DFT results

At the GGA-PBEsol level, tetragonal Ni2YB2C in I4/mmm (ε_biax = -2.4% in the (100) plane) shows an electron-phonon resistivity at 300 K of 21 uOhm cm. When unstrained Ni2YB2C (I4/mmm) is measured, the resistivity is 36 μΩ cm (single crystal, 300 K).
At the GGA-PBEsol level, trigonal Ga2Rh3Mn in P-3m1 shows an electron-phonon resistivity at 300 K of 10 uOhm cm.